DFT results

r2SCAN run on cubic Y2Rh6BC [#225] finished: Y-projected ⟨ω_ph⟩ = 154 cm-1, Rh-projected ⟨ω_ph⟩ = 150 cm-1, B-projected ⟨ω_ph⟩ = 532 cm-1, C-projected ⟨ω_ph⟩ = 488 cm-1
r2SCAN+U run on CdZnCo2F8 [Cmmm] finished: E above hull = 23 meV atom⁻¹, calculated density = 4.96 g cm⁻³
r2SCAN+rVV10 run on monoclinic Ca3TeO6 [#14] finished: E_f = -2.70 eV per atom
LDA run on MoSi2-type Zr2Pd [#139] finished: average volume per atom = 19.0 Å³/atom; vs observed: volume 19.87 Å³/atom (diffraction)
r2SCAN+D4 run on Ca6Mg2N [Fm-3m], neutral N vacancy, 36-atom cell finished: density of states N(E) averaged over approximately E_F ± 0.4 eV = 0.791 states/eV per atom
CAM-B3LYP run on tetragonal Ba2LiAuO4 [#123] finished: calculated bandgap = 5.50 eV
r2SCAN run on CrB-type YGe [Cmcm], (101) surface finished: surface formation energy = 1.03 J m-2
PBEsol run on Heusler FeCo2Ge [#225], under biaxial strain of -3% in the (110) plane, other dimensions fixed (remark: doubtful: the average over energy may be far from the value at the Fermi level itself, and can even change the other way) finished: density of states N(E) averaged over approximately E_F ± 0.2 eV = 1.175 states/eV per atom
r2SCAN run on tetragonal ScZrRuIn [#99] finished: average volume per atom = 19.5 Å³/atom
vdW-DF2 run on monoclinic Y2ScAu3O6 [#12] (remark: doubtful: it includes the strain energy of another functional's geometry) finished: E_f = -2.52 eV per atom
r2SCAN+SOC run on monoclinic La2Ti2O5Se2 [#12] (remark: The undoped crystal's own electrons and holes change the coefficient by 10 μV/K or more up to 10¹⁸ per cm³ at 900 K, and the second set's often at heavier doping and lower temperature too. Those values hang on the gap, and on giving electrons and holes the same relaxation time. r2SCAN usually makes a gap too narrow. HSE06 gives these bands a gap of 1.50 eV) finished: Seebeck coefficient S of the undoped material at 600 K = 210 uV/K, Seebeck coefficient S of the undoped material at 900 K = 144 uV/K
r2SCAN shifted to the HSE06 gap run on hexagonal Y3WO6(BO3) [#173] finished: ordinary-ray index of refraction at a wavelength of 589 nm = 2.03, RI at 589 nm (along c) = 2.07
r2SCAN run on cubic Dy2Ti2O7 [#227] finished: ω_max = 814 cm-1, first moment of the normalized phonon density of states = 340 cm-1, Θ_D from the first moment of the phonon DOS = 652 K, largest phonon band gap = 90 cm-1, E_ZPE = 63.2 meV atom⁻¹, specific isochoric heat capacity c_v at T = 298 K = 0.401 J/(g K)
PET-OMat-S (machine-learned potential) run on tetragonal Ta3MnRh4 [#139] finished: wavenumber of the lowest-lying optical phonon at the Brillouin zone centre (negative if imaginary) = 55.91 cm-1
r2SCAN run on tetragonal Sr4Rh3O10 [#139] finished: E_f = -1.95 eV per atom
r2SCAN+rVV10 run on BaH2(100)/tetragonal BaTiO3(100) finished: work of separation = 1.91 J m-2, shortest interfacial contact distance = 1.84 Å, interface dipole = -0.333 eV
r2SCAN run on tetragonal Sr2Ni3CuGe4 [#115] finished: volume-normalized absorption cross section of a small nanosphere in water (400–700 nm) = 30 μm²/μm³, volume-normalized absorption cross section of a small nanosphere in water (700–1350 nm) = 5.6 μm²/μm³
PBEsol run on tetragonal MgTaCo4Ga2 [#123] finished: E_f = -0.28 eV per atom
r2SCAN run on hexagonal Ni6RhIr [#187] finished: DOS at the Fermi level (SOC included) = 1.35 per eV per atom, cohesive energy per atom with spin-orbit coupling (SOC) = 4.85 eV per atom
r2SCAN run on hexagonal Y2RhSi3 (0001) surface [#194], a half-occupied layer of Y termination above Rh finished: E_vac − E_F = 2.30 eV
PBEsol run on tetragonal SrNaN [#107] finished: wavenumber of the lowest-lying optical phonon at the Brillouin zone centre (negative if imaginary) = -76.97 cm-1
r2SCAN run on tetragonal La2CoAl4Ge2 [#139] finished: ħω_p = 2.87 eV, RMS Fermi velocity = 4.72 ×10⁵ m/s, ρ_0 × λ = 32.9 ×10⁻¹⁶ Ω m², lowest free-carrier plasma energy = 1.24 eV, plasma frequency along the direction where it is highest = 3.40 eV, resistivity scaling figure of merit ρλ for the best axis = 23.7 ×10⁻¹⁶ Ω m²
r2SCAN+U+rVV10 shifted to the HSE06 gap run on monoclinic Tl2VHCl6 [#14] finished: refractive index at 589 nm in a direction 32° from the a axis = 1.90, index of refraction along b at a wavelength of 589 nm = 2.04, refractive index at 589 nm at 55° to the c axis = 2.17
r2SCAN+SOC run on monoclinic NaVF4 [#14] finished: m_orb(V) for M ∥ b = -0.041 μB